At the HSE06 hybrid DFT level, C7H8BrCuNO (P-1, #2) shows a sizes of the largest moments within atomic spheres (Cu) of 0.67 μB.
At the HSE06 hybrid DFT level, O vacancy in β-TeO2 (Pbca) (site 8c at 0.21 0.08 0.67) (remark: further charges may be stable) shows a transition level above valence band (+2/0) of 1.68 eV and a transition level below conduction band (+2/0) of 1.62 eV.
At the DD-RSH-CAM level, an As vacancy (V_As) in InAs shows a transition level above valence band (+1/0) of 0.47 eV and a transition level below conduction band (+1/0) of 0.00 eV.
At the r2SCAN + SOC level, CdGeAsP (Cc) (remark: The undoped crystal's own electrons and holes change the coefficient by 10 μV/K or more up to 10¹⁸ per cm³ at 900 K, and the second set's often at heavier doping and lower temperature too. Those values hang on the gap, and on giving electrons and holes the same relaxation time. r2SCAN usually makes a gap too narrow. HSE06 gives these bands a gap of 1.06 eV) shows a undoped conductivity over relaxation time (600 K) of 0.0048 ×10¹⁸ per Ω m s and a undoped conductivity over relaxation time (900 K) of 0.076 ×10¹⁸ per Ω m s.
At the r2SCAN+U level, Mo13O33 (P1, #1) shows a nearest neighbours (Mo–O) of 1.71 Å.
At the HSE06 hybrid DFT level, monoclinic EuNbO4 shows a calculated band gap of 3.3 eV. In experiments on it, the band gap is 4.73 eV (monoclinic fergusonite, powder, UV-vis diffuse reflectance).
According to r2SCAN meta-GGA, the (11-2) surface plane of Sr2Ca(BO3)2 (C2/m, #12) (O termination above SrO, from the bulk band edges) has a surface electron affinity of 0.3 eV.
At the r2SCAN meta-GGA level, IrTe2 (C2/m, #12) shows a unscreened plasma energy of free electrons of 2.10 eV, a least unscreened plasma energy over polarisations of 1.27 eV, a lowest plasmon of 20.26 eV, a sunlight absorbed by an opaque piece of 53 %, a daylight through a 10 nm film of 21 % and a width of hyperbolic range of 0.07 eV. Experimentally, IrTe2 (P-3m1) has a plasma energy of 4.84 eV (roughly, in the basal plane, at 300 K, by optical reflectance, on a single crystal).
At the r2SCAN+rVV10 level, Sc3BiSb2 (Immm, #71) shows a field gradient Vzz (Bi) of -3.21 ×10²¹ V/m², a field gradient's asymmetry (Bi) of 0.20, a quadrupole coupling size (Bi) of 32.8 MHz, a highest NQR line (Bi) of 5.45 MHz, a field gradient Vzz (Sb) of 0.74 ×10²¹ V/m² and a field gradient's asymmetry (Sb) of 0.06.
At the HSE06 hybrid DFT level, Ir4HgTl3 (P4/mmm) (remark: doubtful) shows a density of states within about 0.2 eV of the Fermi level of 0.297 states/eV per atom.
According to r2SCAN meta-GGA, CaRhAs (I4_1md, #109) has a mean Bader basin volume (Ca) of 13.7 Å³, a mean Bader basin volume (Rh) of 24.4 Å³ and a mean Bader basin volume (As) of 24.4 Å³.
According to r2SCAN meta-GGA, CuScOS (R-3m, #166) (calculated at 300 K) has a lattice thermal conductivity of 2.7 W/(m K), an isotopically pure lattice thermal conductivity of 2.8 W/(m K), a lattice thermal conductivity in 100 nm grains of 2.2 W/(m K), a lattice thermal diffusivity of 1.0 mm²/s, an isochoric heat capacity of 2.63 MJ/(m³ K) and a heat capacity weighted anharmonic linewidth percent of frequency of 5.4.
At the r2SCAN+U level, Na2MgNiF6 (P2_1/c, #14) shows a mean spins with what they induce (Ni) of 2 μB.
According to r2SCAN+rVV10, K2Ce2NpS6 (C2/m, #12) has a calculated least direct gap of 0.16 eV and a calculated band gap with spin-orbit coupling of 0.10 eV.
At the r2SCAN meta-GGA level, Pm3DyO6 (R-3, #148) shows a formation energy of -3.7 eV per atom.
At the optB88-vdW level, CBrN (Pmmn, #59) (lattice parameters set to CClN values) shows a calculated smallest direct gap of 4.599 eV.
According to DFT (PBEsol), Mn2FeIr2CoAl2 (P-4m2, #115) has a density of states within about 0.2 eV of the Fermi level of 0.712 states/eV per atom, a spin polarisation near the Fermi level of 95.49 %, a shear modulus (Hill average) of 98.62 GPa, a Young's modulus (Hill average) of 258.7 GPa, an elastic constant C11 of 403.7 GPa and an elastic constant C12 of 86.39 GPa.
According to PET-OMat-S (machine-learned potential), Bi substituting for Ge (Bi_Ge) in Pd6Cu2Ge (C2/m, #12) (substitution level 1/4) has a substitution energy of 1.0 eV.
At the HSE06 hybrid DFT level, Sc6Al2O (Fm-3m, #225) shows a volume of 19 Å³ per atom.
According to r2SCAN+rVV10 shifted to the HSE06 gap, Mg6Bi3Sb (Cmc21) has a refractive index at 589 nm (along a) of 4.47, a refractive index at 589 nm (along b) of 4.54 and a refractive index at 589 nm (along c) of 4.65.
At the r2SCAN meta-GGA level, a dilute Si dopant in YCuAl (P-62m, #189) (remark: it replaces Cu; with a chemical potential of -0.52 eV for the replaced atom) shows a heat of solution from its element of -1.60 eV.
At the r2SCAN meta-GGA level, Ti5NbC6 (C2/m, #12) shows a reflectance (450 nm) of 47 %, a reflectance (550 nm) of 45 %, a reflectance (633 nm) of 46 % and a reflectance (650 nm) of 46 %.
At the r2SCAN meta-GGA level, Na4Ca2TiP4 (Cc) shows a hole mass (at 8° from the normal to the ab plane) of 1.6 m_e, a hole mass (at 8° from a) of 3.0 m_e and a hole mass (along b) of 8.0 m_e.
At the r2SCAN with HSE06 band edges level, Sr5Ge3 on an InGaP2(110) substrate (remark: this method failed its lab check) shows an electron barrier of 0.47 eV and a hole barrier of 1.27 eV.